Simulation summary

## orthorhombic TbPtGe (Pnma)
DFT (r2SCAN) results
bulk elastic modulus: 132 GPa

## rhombohedral Bi2Te3 (R-3m), Pb on Bi's site
hybrid DFT (HSE06) results
charge-state transition level (0/−) referenced to the VBM: 0.00 eV
charge-state transition level (0/−) under the CBM: 0.87 eV

## hexagonal Ti3Rh2Sn3 (P-62m)
DFT (r2SCAN) results
free-carrier plasma energy without interband screening: 3.19 eV
energy of the lowest-lying plasmon: 14.47 eV
solar absorptivity of the opaque material: 42 %
VLT (10 nm film): 20 %
average interband dielectric loss factor ε″ over the 800–2500 nm band: 43

## orthorhombic AgB3O5 (Pna21), holes
HSE06+SOC results
remark: The holes are so heavy that they may hop rather than move in bands, which the calculation assumes
Seebeck coefficient S at T = 900 K and doping concentration 1e+18 cm⁻³: 854 μV K⁻¹
Seebeck coefficient S at T = 900 K and doping concentration 1e+19 cm⁻³: 655 μV K⁻¹
Seebeck coefficient S at T = 900 K and doping concentration 1e+20 cm⁻³: 457 μV K⁻¹
Seebeck coefficient S at T = 900 K and doping concentration 1e+21 cm⁻³: 258 μV K⁻¹

## orthorhombic TiBi4 (Ibam)
HISS+SOC results
calculated band gap: 0.00 eV

## trigonal Bi3TeS2 (P-3m1)
r²SCAN+rVV10 results
bismuth phonon band centre: 73 cm⁻¹
tellurium phonon band centre: 98 cm⁻¹
sulfur phonon band centre: 174 cm⁻¹

## HoBe3As3 (R-3)
DFT (r2SCAN) results
remark: 4f levels left out
E above hull: 0.0 meV atom⁻¹
density: 5.58 g/cm3

## tetragonal Hf5Si4 (P41212)
DFT (r2SCAN) results
shear modulus: 95.0 GPa
Young's modulus E: 236 GPa
Poisson's ratio: 0.24
density: 10.5 g/cm3
bulk modulus under hydrostatic loading: 153 GPa
elastic anisotropy (universal index): 0.03

## cubic Ba6Ge2ON (Fm-3m)
r²SCAN+rVV10 results
average net Bader charge per Ba atom: 1.22 e
average net Bader charge per Ge atom: -1.96 e
average net Bader charge per O atom: -1.50 e
average net Bader charge per N atom: -1.88 e

## orthorhombic PCl3 (Pnma)
hybrid DFT (HSE06) results
calculated band gap: 4.88 eV

## tetragonal Ag2ZnSnTe4 (I-4), point defect V(Sn), optimal growth conditions for forming the defect
r²SCAN+rVV10 with HSE06 band edges results
remark: further charges may be stable
formation energy ΔE_f with the Fermi level at the center of the bandgap: 2.00 eV

## monoclinic BaMg3(P2O7)2 (P21/c), temp. 300 K
DFT (r2SCAN) results
50% quantile of the κ_L-weighted phonon frequency distribution: 56 cm⁻¹
90% quantile of the κ_L-weighted phonon frequency distribution: 207 cm⁻¹

## orthorhombic Cu2ZnGeSe2S2 (Fmm2), holes
r²SCAN+SOC results
remark: The undoped crystal's own electrons and holes change the coefficient by 10 μV/K or more up to 10¹⁸ per cm³ at 600 K and up to 10¹⁹ at 900 K, and the second set's often at heavier doping and lower temperature too. Those values, of which some even have their sign reversed, hang on the gap, and on giving electrons and holes the same relaxation time. r2SCAN usually makes a gap too narrow. HSE06 gives these bands a gap of 1.13 eV
maximum power factor divided by relaxation time at room temperature: 14 ×10¹⁰ W/(m K² s)
maximum power factor divided by relaxation time at 600 K: 46 ×10¹⁰ W/(m K² s)
maximum power factor divided by relaxation time at 900 K: 75 ×10¹⁰ W/(m K² s)

## CaZnOS (P63mc)
DFT (r2SCAN) results
bulk elastic modulus: 78 GPa

## orthorhombic Y5SbS4 (Immm)
DFT (r2SCAN) results
density of states at the Fermi level with spin-orbit coupling: 0.43 per eV per atom

## monoclinic AuSe2 (P21/m)
DFT (r2SCAN) results
B/G: 1.88
compressional wave velocity: 2.49 km/s
transverse sound velocity: 1.39 km/s
average sound velocity: 1.54 km/s
Debye characteristic temperature: 159 K
minimum lattice thermal conductivity κ_min: 0.35 W/m-K

## IrNiCuAl, (110) film, about 8 Å thick
hybrid DFT (HSE06) results
electronic density of states near the Fermi level (within about 0.2 eV): 0.357 states/eV per atom

## (100)-oriented cubic SmAu2In surface (Fm-3m), outermost layer half a layer of Au, subsurface SmIn
DFT (r2SCAN) results
surface energy γ: 1.17 J/m^2

## hexagonal ZrNbAlC (P63mc)
TPSS results
E_f: -0.69 eV per atom

## tetragonal Zr4NiZn (I422)
DFT (r2SCAN) results
interband contribution to ε_2 at 0.5 eV: 117
interband contribution to ε_2 at 0.75 eV: 73
interband contribution to ε_2 at 1 eV: 57
interband contribution to ε_2 at 1.25 eV: 36
interband contribution to ε_2 at 1.5 eV: 28
interband contribution to ε_2 at 2 eV: 17

## P2TeO7 (P-1)
r²SCAN shifted to the HSE06 gap results
photon energy at which the direct absorption coefficient reaches 1 μm⁻¹: 5.63 eV
calculated absorption edge offset above E_g: 0.12 eV
photon energy at which the direct absorption coefficient reaches 10 μm⁻¹: 5.97 eV
α_dir(589 nm): 0.00 per μm
photovoltaic efficiency limit of a 0.5 μm film from direct optical transitions: 0.0 %

## rock salt NiO
r²SCAN+D4 results
modulus of elasticity in shear (isotropic): 102 GPa
E_iso: 266 GPa
ν (polycrystalline): 0.302
elastic constant C11: 414 GPa
elastic constant C12: 129 GPa
elastic constant C13: 129 GPa
experimental value: shear modulus 90.8 GPa (at 298 K, from the elastic constants), Young's modulus 220 GPa (298 K, fully dense), Poisson's ratio 0.28 (single crystal, 298 K), C11 334 GPa (read from graph), C12 125 GPa (NaCl-type, 296 K)

## cubic Sr3LaFe4O12 (Im-3m)
r²SCAN+U results
reflectance at 450 nm: 25 %
reflectance at 550 nm: 18 %
reflectance at 633 nm: 15 %
reflectance at 650 nm: 14 %

## tetragonal Ba2LaTeO6 (I4/m)
DFT (r2SCAN) results
real dielectric function ε_1(633 nm): 4.0
imaginary dielectric function ε_2(633 nm): 0.05

## monoclinic Sr3Ca3HfO8 (C2/m), -2% uniaxial deformation along [001]
DFT-PBEsol results
calculated band gap: 3.75 eV

## monoclinic MnGa2F6 (C2/c)
r²SCAN+U results
net spin moment: 0.00 μB/atom

## Heusler Fe2MnSi
revPBE results
a-axis length: 5.621 Å
experimental value: a = 5.664 Å (L2_1 full Heusler, 300 K, powder XRD)

## monoclinic Tl2ZnBr8 (C2/m)
r²SCAN+rVV10 results
b-axis hole mass m_h,b: 0.70 m_e
hole effective mass at 8° from the c* axis: 5.7 m_e
m_h at 8° to [100]: 8.6 m_e

## HfNiCuAl (P-6m2)
DFT (r2SCAN) results
cell volume per atom: 14.6 Å3/atom

## orthorhombic ScNiGe3 (Cmmm)
DFT (r2SCAN) results
ħω_p: 3.99 eV
Fermi velocity v_F (rms): 6.24 ×10⁵ m/s
λ × ρ_0: 20.9 ×10⁻¹⁶ Ω m²
lowest plasma frequency ω_p: 2.42 eV
ħω_p (max): 4.66 eV
figure of merit ρλ along the optimal transport axis: 15.5 ×10⁻¹⁶ Ω m²

## Pd4Cu4Zn (I4/mmm)
DFT (r2SCAN) results
absolute value of eQV_zz/h at the copper nucleus: 11.7 MHz
highest ν_NQR(Cu): 6.09 MHz
V_zz(Zn): 3.83 ×10²¹ V/m²
η_Q(Zn): 0.00
absolute value of eQV_zz/h at the zinc nucleus: 11.3 MHz
highest ν_NQR(Zn): 3.39 MHz

## cristobalite-type BAsO4 (I-4)
DFT-PBEsol results
lowest optical phonon frequency at Γ (imaginary shown as negative): 203.3 cm⁻¹
lattice thermal conductivity at room temperature, averaged over x, y and z: 34.88 W/m-K
lattice thermal conductivity κ_⊥ (normal to c) at room temperature: 36.49 W/m-K
lattice thermal conductivity in the c direction at room temperature: 31.65 W/m-K
directionally averaged lattice thermal conductivity at room temperature without isotope scattering: 34.96 W/m-K